First-principles data

Task: estimate the DFT (r2SCAN) result for Li2 Si1 Zn1 in F$\bar{4}$3m, No. 216.
Answer: average volume per atom 13.5 Å³/atom
Measurements on Li2 Si1 Zn1 (P-3m1) find a volume of 16.06 Å³/atom (diffraction).

Q: What does DFT (r2SCAN) give for Ga2 In2 Mg1 Mn6 Sn2 in P6/mmm, No. 191?
A: The average volume per atom is 18.3 Å³/atom.

Q: What does DFT (r2SCAN) give for F4 H3 K1 in R3, No. 146?
A: The average volume per atom is 15.3 Å³/atom.
As measured, F4 H3 K1 (R-3c) has a volume of 11.86 Å³/atom (diffraction).

Q: What does DFT (LDA) give for Cd3 O4 Zn1 in Pm$\bar{3}$m, No. 221?
A: The average volume per atom is 11.9 Å³/atom.

Q: What does DFT-PBE give for Li1 Sn1 in P2/m, No. 10?
A: The average volume per atom is 20.9 Å³/atom.
Experiment gives it a volume of 20.53 Å³/atom (diffraction).

Q: What does DFT (r2SCAN) give for Ba1 H8 Ru1 in Cmcm, No. 63?
A: The average volume per atom is 10.8 Å³/atom.

Q: What does DFT-PBEsol give for zinc blende CdTe (at 4.5 gigapascals)?
A: The average volume per atom is 31.3 Å³/atom.
In the lab, CdTe (F-43m) at ambient pressure shows a volume of 34.01 Å³/atom (diffraction).

Q: What does DFT (r2SCAN) give for Sn3S2Te in P-3m1?
A: The average volume per atom is 26.9 Å³/atom.

Task: estimate the DFT-PBEsol result for Al3As2Sb in I-4m2.
Answer: average volume per atom 24.9 Å³/atom

Q: What does DFT (r2SCAN) give for ThIrPtSi2 in P4/nmm?
A: The average volume per atom is 17.5 Å³/atom.

Q: What does DFT (r2SCAN) give for Ti3NbCN3 in P4mm?
A: The average volume per atom is 10.0 Å³/atom.

Task: estimate the r2SCAN+rVV10 result for Ba1 Na1 P1 in P6$_3$/mmc, No. 194.
Answer: average volume per atom 28.1 Å³/atom
Measurements on Ba1 Na1 P1 (P-62m) find a volume of 28.37 Å³/atom (diffraction).

Q: What does SCC-DFTB (tight binding) give for 2H-Si?
A: The average volume per atom is 20.4 Å³/atom.
In experiments on Si (Fd-3m), the volume is 20.02 Å³/atom (diffraction).

Task: estimate the DFT-PBE result for LaPt2B2C in I4/mmm.
Answer: average volume per atom 13.7 Å³/atom

Q: What does DFT-PBEsol give for Au1 Li2 Sn1 in F$\bar{4}$3m, No. 216?
A: The average volume per atom is 16.7 Å³/atom.
When it is measured, the volume is 16.68 Å³/atom (diffraction).

Q: What does DFT (r2SCAN) give for Ba1 I4 Tl2 in Cmmm, No. 65?
A: The average volume per atom is 50.4 Å³/atom.

Task: estimate the DFT (r2SCAN) result for Li3 O9 Ti4 in Cm, No. 8.
Answer: average volume per atom 10.1 Å³/atom

Task: estimate the r2SCAN+U result for Mn1 Na2 O6 Te1 in R3, No. 146.
Answer: average volume per atom 12.0 Å³/atom

Task: estimate the DFT-PBEsol result for Al2 In1 N1 P2 in P3m1, No. 156.
Answer: average volume per atom 18.6 Å³/atom

Q: What does revTPSS give for TiHfCN in P3m1?
A: The average volume per atom is 10.9 Å³/atom.

Task: estimate the r2SCAN+rVV10 result for O6 Pb1 Sb2 in P$\bar{3}$1m, No. 162.
Answer: average volume per atom 14.5 Å³/atom
As measured, it has a volume of 14.49 Å³/atom (diffraction).

Q: What does SevenNet-l3i5 (machine-learned potential) give for Al1 Ga1 N2 in R$\bar{3}$m, No. 166?
A: The average volume per atom is 9.1 Å³/atom.

Task: estimate the PET-OMAD-S (machine-learned potential) result for Cu1 Ru1 in P$\bar{6}$m2, No. 187.
Answer: average volume per atom 12.6 Å³/atom

Q: What does DFT-PBEsol give for Al1 In1 P2 in P$\bar{4}$m2, No. 115?
A: The average volume per atom is 22.8 Å³/atom.